DFT results

crystal & symmetry & case & method & Sommerfeld coefficient [mJ/(mol K²)] & measured \\
\hline
La$_{2}$Ni$_{3}$Si$_{2}$ & C2/m, monoclinic & - & PBEsol+DMFT & 13.328 & - \\
InNiSb & F$\bar{4}$3m, cubic & - & PBEsol+DMFT & 3.009 & - \\
CoPd & Pmma, orthorhombic & -1.5% biaxial strain in the (001) plane & PBEsol+DMFT & 77.96 & - \\
CoCuPt(100) & I4mm, tetragonal & 4.0 Å film & PBEsol+DMFT & 93.42 & - \\
CoMoNi$_{2}$ & P4/mmm, tetragonal & - & PBEsol+DMFT & 20.252 & - \\
Ni$_{7}$Sb & P$\bar{6}$m2, hexagonal & - & PBEsol+DMFT & 72.824 & - \\
tetragonal perovskite O$_{3}$RuSr & I4/mcm, tetragonal & - & PBEsol+DMFT & 39.160 & O3RuSr (Pnma): Sommerfeld coefficient 30 mJ/(mol K²) (from 1 to 7 K, by relaxation calorimetry, on a polycrystal) \\
IrTi & Pmma, orthorhombic & - & PBEsol+DMFT & 4.290 & - \\
PdTa & P4/mmm, tetragonal & - & PBEsol+DMFT & 3.524 & - \\
Al$_{2}$PtRh & Fm$\bar{3}$m, cubic & - & PBEsol+DMFT & 6.004 & - \\
NbSn$_{2}$ & I4/mcm, tetragonal & - & PBEsol+DMFT & 5.160 & - \\
C15 HfNi$_{2}$ & - & - & PBEsol+DMFT & 4.536 & - \\
Hf6NiSe2 & P-62m & (10-10) surface, 6.3 Å film & PBEsol+DMFT & 29.178 & - \\
Co2C & Pnnm & - & PBEsol+DMFT & 9.666 & - \\
NbS & P$\bar{6}$m2, hexagonal & +1% biaxial strain in the (10-10) plane & PBEsol+DMFT & 3.758 & - \\
BaNb$_{2}$O$_{6}$Pb & Fm$\bar{3}$m, cubic & at 7.5 GPa & PBEsol+DMFT & 10.36 & - \\